Calculated properties

CrS6F2 (C2/m) by r²SCAN+rVV10 (remark: has imaginary modes; without LO-TO splitting) => ω_max(Γ) 477 cm^-1
cubic perovskite RbCoF3 by r²SCAN+D4 (remark: without LO-TO splitting) => ω_max(Γ) 391 cm^-1; vs measured: highest zone-centre phonon 372.6 cm⁻¹ (infrared reflectivity fit)
Al2 Mo1 Ni3 (P4/mmm) by DFT (r2SCAN) (remark: without LO-TO splitting) => ω_max(Γ) 335 cm^-1
O8 P2 Sn1 Zr1 (C2/m) by DFT (r2SCAN) (remark: has imaginary modes; without LO-TO splitting) => ω_max(Γ) 1184 cm^-1